Simulation summary

compound  space group  method  bulk modulus [GPa]  experimental value
Co5Si3Zr  P6_3/m, #176  r²SCAN  211  -
Ta2Fe7  Fmmm  r²SCAN  181  -
thoreaulite (O6SnTa2)  -  r²SCAN  125  -
Hg2Mg4Pd  R-3m, #166  PBEsol  60  -
AlNiTiZn  F-43m, #216  r²SCAN  150  -
B2HfIr3  P6/mmm, #191  r²SCAN  298  -
LaMgRhSi2  I-4m2, #119  PBEsol  112  -
Nb2Co2AlSb  I-42d  r²SCAN  173  -
AgAuO4Sr2  C2/m, #12  MACE-MPA-0+D3(BJ) (machine-learned potential)  82  -
BiSb3Te6  Cm, #8  r2SCAN+rVV10  30  BiSb3Te6 (alloy, R-3m): bulk modulus = 39 GPa (ultrasonic pulse-echo)
Ni4Sn12Sr  Im-3, #204  r²SCAN  75  -
CuAu-ordered CuInTe2  -  r2SCAN+rVV10  52  CuInTe2 (chalcopyrite, I-42d): bulk modulus = 45.4 GPa
Ca4Cd4GeSi3  I4mm, #107  PET-OMat-S (machine-learned potential)  49  -
As3Cd2KMg2  R-3m, #166  SevenNet-l3i5 (machine-learned potential)  33  -
Be4KLi2NaP2Sb2  Cm, #8  r²SCAN  45  -
La2Y  P6_3/mcm, #193  PBEsol  32  -
GaMn7N2  P4/mmm, #123  r²SCAN  121  -
Nb4RuTa3  P4/mmm, #123  r²SCAN  205  -
Ir3Mg2NiSi4  P-4m2, #115  r²SCAN  170  -
V2RuGe  Ama2  r²SCAN  221  -
antiperovskite Fe3NPt  -  r²SCAN  218  -
BaO8P2Pd  C2/m, #12  r²SCAN  73  -
BrCaNSr  P-3m1, #164  LDA  63  -
double perovskite Ba2DyO6Re  -  r²SCAN  157  -